Calculated properties

Within HSE06, rhombohedral MgLi₅NaTe₄ (R3m, rhombohedral) is found to have a calculated E_g (direct) of 2.01 eV.
beta-HfB₂O₅ was studied in B3LYP, where its calculated E_g (direct) equals 6.62 eV.
Within HSE06, rhombohedral CoAcH₆ (R-3m, rhombohedral) is found to have a calculated E_g (direct) of 3.59 eV, a calculated band gap including spin-orbit coupling of 3.53 eV and a calculated minimum direct band gap with spin-orbit coupling of 3.53 eV.
orthorhombic VK₂F₅ (Immm, orthorhombic) was studied in HSE06, where its calculated E_g (direct) equals 3.74 eV.
LaMoBO6 (P21/c) was studied in HSE06, where its calculated E_g (direct) equals 5.36 eV.
linnaeite (Co₃S₄) was studied in PBE+U, where its calculated E_g (direct) equals 1.19 eV.
C6H12N2O7P2 (P-1) was studied in HSE06, where its calculated E_g (direct) equals 5.65 eV and its calculated band gap including spin-orbit coupling equals 5.57 eV.
ilmenite-type KSbO₃ was studied in HSE06, where its calculated E_g (direct) equals 4.59 eV and its calculated band gap including spin-orbit coupling equals 4.40 eV.
monoclinic PtHF₆ (C2/m, monoclinic) was studied in r2SCAN+rVV10, where its calculated E_g (direct) equals 0.67 eV and its calculated band gap including spin-orbit coupling equals 0.54 eV.
Within GW (G0W0 from r2SCAN), MnAl2O4 spinel (Fd-3m) is found to have a calculated E_g (direct) of 5.28 eV, a calculated band gap including spin-orbit coupling of 5.27 eV, a spectral weight of the quasiparticle peak at the VBM of 0.77 and a quasi-particle pole strength at the conduction band bottom of 0.85.
Within HSE06, trigonal YSmGeBr₂ (P3m1, trigonal) (remark: 4f levels left out) is found to have a calculated E_g (direct) of 0.87 eV.
BSO4F (P3) was studied in HSE06, where its calculated E_g (direct) equals 9.29 eV.
Within HSE06, Li4ZrIrO6 (C2) is found to have a calculated E_g (direct) of 1.64 eV.
orthorhombic CoCe₂BaN₄ (Cmcm, orthorhombic) was studied in HSE06, where its calculated E_g (direct) equals 1.52 eV.
triclinic CrY₆Ge₂S₁₄ (P1, triclinic) was studied in HSE06, where its calculated E_g (direct) equals 1.82 eV.
Within HSE06, ZnAl2Se2S2 (C2) is found to have a calculated E_g (direct) of 3.59 eV and a calculated band gap including spin-orbit coupling of 3.49 eV.
Within r2SCANh, tetragonal GaCu₂BS₄ (I-4, tetragonal) is found to have a calculated E_g (direct) of 2.91 eV, a calculated band gap including spin-orbit coupling of 2.91 eV, a ρ_calc of 4.29 g/cc and a formation energy ΔE_cp relative to the most competing phases of 9 meV/atom.
triclinic C₁₂H₁₉BO₃ (P-1, triclinic) was studied in r2SCAN+rVV10, where its calculated E_g (direct) equals 4.06 eV.
Ruddlesden-Popper Al₂La₂SrO₇ was studied in HSE06, where its calculated E_g (direct) equals 4.73 eV, its ρ_calc equals 6.14 g/cc and its formation energy ΔE_cp relative to the most competing phases equals 8 meV/atom.
gamma-Hf(H₂PO₄)(PO₄)·2H₂O was studied in HSE06, where its calculated E_g (direct) equals 7.31 eV, its calculated band gap including spin-orbit coupling equals 7.23 eV and its calculated minimum direct band gap with spin-orbit coupling equals 7.23 eV.
monoclinic C₁₇H₁₆INO₂ (P2₁, monoclinic) was studied in HSE06, where its calculated E_g (direct) equals 3.93 eV, its calculated band gap including spin-orbit coupling equals 3.75 eV and its calculated minimum direct band gap with spin-orbit coupling equals 3.89 eV.
Within r2SCAN+U, Li5NiF8 (Cmmm) is found to have a calculated E_g (direct) of 1.41 eV.
Bi12Te17 (C2/m) was studied in r2SCAN+rVV10, where its calculated E_g (direct) equals 0.26 eV.
monoclinic Ga₂NiS₄ (C2, monoclinic) was studied in HSE06, where its calculated E_g (direct) equals 2.30 eV. As measured, Ga2NiS4 (P-3m1) has a smallest direct gap of 1.71 eV (0 K, direct absorption edge against temperature).
monoclinic MnMg₂N₂ (C2/m, monoclinic) was studied in HSE06, where its calculated E_g (direct) equals 1.21 eV.
Within GW (G0W0 from r2SCAN), monoclinic K₂CdN₁₂ (C2/m, monoclinic) is found to have a calculated E_g (direct) of 6.06 eV, a spectral weight of the quasiparticle peak at the VBM of 0.80, a quasi-particle pole strength at the conduction band bottom of 0.82, a calculated band gap including spin-orbit coupling of 6.02 eV and a calculated minimum direct band gap with spin-orbit coupling of 6.06 eV.
Within HSE06, trigonal MgSr₂H₆ (P-3m1, trigonal) is found to have a calculated E_g (direct) of 4.16 eV and a calculated band gap including spin-orbit coupling of 3.72 eV.
Within HSE06, rhombohedral Ca₃As₂O₈ (R-3m, rhombohedral) is found to have a calculated E_g (direct) of 6.14 eV and a calculated band gap including spin-orbit coupling of 6.14 eV.
Within HSE06, monoclinic Ce₂LiNa₃O₆ (C2/m, monoclinic) is found to have a calculated E_g (direct) of 4.32 eV and a calculated band gap including spin-orbit coupling of 4.24 eV.
monoclinic KNdN₄H₈ (C2/c, monoclinic) was studied in HSE06 (remark: 4f levels left out), where its calculated E_g (direct) equals 4.20 eV.
Within HSE06, monoclinic NaSbO₂ (C2/c, monoclinic) is found to have a calculated E_g (direct) of 2.33 eV and a calculated band gap including spin-orbit coupling of 2.29 eV.
triclinic C₂₁H₁₃BF₂N₂S (P-1, triclinic) was studied in r2SCAN+rVV10, where its calculated E_g (direct) equals 1.60 eV.